In the gas phase, rhenium has an ionization energy of 756 kJ/mol as a free atom. What is the ionization energy of neodymium? It is 533 kJ/mol. Silicon's ionization energy is 787 kJ/mol. The ionization energy of calcium is 590 kJ/mol. Tables give the ionization energy of helium as 2372 kJ/mol. The element nitrogen has an ionization energy of 1402 kJ/mol. The measured ionization energy of scandium is 633 kJ/mol. For iodine, the ionization energy is 1008 kJ/mol. Oxygen's ionization energy is 1314 kJ/mol. What is the ionization energy of yttrium? It is 600 kJ/mol.